Crystal; Symmetry; Case; Functional; Remark; Result; experimental value
orthorhombic SiSe2; Ibam; -; rev-vdW-DF2; -; "frequency of the lowest Γ-point optical mode (negative values denote imaginary frequencies) 54.09 cm⁻¹; isotropic average of the lattice thermal conductivity tensor at room temperature 4.721 W m⁻¹ K⁻¹; κl,avg (300 K, no isotope scattering) 4.924 W m⁻¹ K⁻¹"; -
interface between RhO₂ and H-terminated diamond(111); -; -; DFT (r2SCAN); -; specific interface energy γi 0.56 J/m²; -
Zr-Co-Cu-Sn compound Zr₂CoCuSn₂; P3m1, trigonal; -; DFT (r2SCAN); -; net spin moment 0.00 Bohr magnetons per atom; -
AsP2; C2/m; -; r²SCAN+rVV10; -; "imaginary dielectric function ε2 (interband only) at 0.5 eV 3.3; imaginary dielectric function ε2 (interband only) at 0.75 eV 3.2; imaginary dielectric function ε2 (interband only) at 1 eV 3.9; imaginary dielectric function ε2 (interband only) at 1.25 eV 4.1; imaginary dielectric function ε2 (interband only) at 1.5 eV 3.5; imaginary dielectric function ε2 (interband only) at 2 eV 4.2"; -
Y-Ga-Al compound Y₂Ga₃Al₂; Cmcm, orthorhombic; -; DFT (r2SCAN); -; "unscreened intraband plasma energy 3.72 eV; lowest principal unscreened plasma frequency 2.34 eV; lowest plasmon energy 14.24 eV; localised surface plasmon Q factor (−ε1/ε2) for 633 nm light 0.01; αs (opaque sample) 39 %; visible transmittance T_vis at a film thickness of 10 nm 15 %"; -
ThTe₂I₂; C2/m, monoclinic; (110) surface, top layer I, then Te, from the bulk band edges; hybrid DFT (HSE06); -; surface electron affinity 4.86 eV; -
D03 Fe₃Ge; -; +0.5% uniaxial strain parallel to [111]; DFT-PBEsol; -; "D(E) averaged from about 0.2 eV below to about 0.2 eV above EF 0.762 states/eV per atom; average Fermi velocity 2.724 10⁵ m/s; spin polarisation of the electronic states near the Fermi level -21.62 %; max. atomic spin moment ms 2.526 μ_B; MAE per atom (> 0 for easy axis) 0.000 meV/atom; Ku -0.003 MJ/m³"; unstrained Fe3Ge (Pm-3m): ordered moment = 2.2 μB (for Fe, magnetization and Mossbauer spectroscopy)
Pnma Ca₃SiO(100)/R3̄m TlSbTe₂(101̄4); -; -; r²SCAN+rVV10; -; "work of separation per unit area 1.04 J/m²; shortest interatomic distance across the interface 2.56 Å; interface dipole -1.84 eV"; -
Ba2Bi2O5; P4/mmm; -; DFT (r2SCAN); -; "shortest Bi–O distance 2.10 Å; shortest Ba–O distance 2.94 Å"; -
silver indium gallium selenide Ag₃InGa₂Se₆; I4̄, tetragonal; Ti-on-Ag substitution (TiAg); the study of a defect (r²SCAN+rVV10, against HSE06's band edges); -; E_form (mid-gap Fermi level, growth conditions favoring the defect) 1.65 eV; -
magnesium gallium selenide; R3̄m, rhombohedral; -; r²SCAN+rVV10; -; harmonic mean of the directional hole effective masses 0.679 m_e; -
Sc-W-Mn compound Sc₂WMn₆; I4₁/amd, tetragonal; -; DFT (r2SCAN); -; bulk modulus K 75 GPa; -
Pt-Zn-Ga compound PtZn₆Ga₁₂; R3̄, rhombohedral; -; DFT (r2SCAN); -; "imaginary dielectric function ε2 (interband only) at 3 eV 13; imaginary dielectric function ε2 (interband only) at 5 eV 3.9"; -
thallium silver protactinium telluride Tl₂AgPaTe₄; P2/m, monoclinic; -; hybrid DFT (HSE06); -; calculated Eg 0.81 eV; -
calcium tin chloride CaSnCl₄; C2/m, monoclinic; -; r²SCAN-L; doubtful: it includes the strain energy of another functional's geometry; formation energy from the elements -1.83 eV per atom; -
TiWS₂Se₂; P3̄m1, trigonal; -; r²SCAN+D3(BJ); -; bulk modulus K 52 GPa; -
Y-Au-Zn compound YAuZn₃; Cmcm, orthorhombic; -; DFT (r2SCAN); -; product of resistivity and electron mean free path along the least favourable axis 13.9 ×10⁻¹⁶ Ω m²; -
Ge₃Si₆C₅; R3m, rhombohedral; at p = 2 GPa; rev-vdW-DF2; -; D(E) averaged from about 0.4 eV below to about 0.4 eV above EF 0.262 states/eV per atom; -
calcium magnesium tin oxide CaMgSnO₄; Imma, orthorhombic; -; DFT (r2SCAN); -; "conduction-band Fröhlich electron–phonon coupling constant 1.57; stabilisation energy of the electron polaron 116 meV; polaronic electron mass 0.48 m_e; dimensionless Fröhlich hole–phonon coupling constant 4.24; polaron binding energy for holes 328 meV; mean polar LO phonon energy 72 meV"; -
calcium cobalt ruthenium boride CaCoRuB₂; I4̄m2, tetragonal; -; DFT (r2SCAN); -; "imaginary dielectric function ε2 (interband only) at 3 eV 8.2; imaginary dielectric function ε2 (interband only) at 5 eV 6.3"; -
ordered Ge₀.₂₅Si₀.₇₅; Cmcm, orthorhombic; -; hybrid DFT (HSE06); -; calculated minimum direct band gap 1.198 eV; -
PdGe2; Pnnm; -; DFT (r2SCAN); -; "CIELAB lightness 78; CIELAB a* -2; yellowness (b*) -4; chroma (C*ab) 4"; -
Pd-Sn compound Pd₃Sn₂; Ibam, orthorhombic; (010) surface; the study of adsorption in HSE06 (starting from r²SCAN's structures); -; "energy of hydrogen adsorption with the Heyd–Scuseria–Ernzerhof (HSE06) functional 0.15 eV; HSE06 adsorption energy of CO -0.281 eV; HSE06-calculated ΔE_H* − ΔE_CO* 0.43 eV"; -
AgInO(SeO₄); C2/c, monoclinic; -; r²SCAN+SOC; The undoped crystal's own electrons and holes change the coefficient by 10 μV/K or more up to 10¹⁹ per cm³ at 900 K, and the second set's often at heavier doping and lower temperature too. Those values, of which some even have their sign reversed, hang on the gap, and on giving electrons and holes the same relaxation time. r2SCAN usually makes a gap too narrow. HSE06 gives these bands a gap of 2.26 eV; "intrinsic Seebeck coefficient at 600 K with DOS scattering -866 μV K⁻¹; intrinsic Seebeck coefficient at 900 K with DOS scattering -566 μV K⁻¹"; -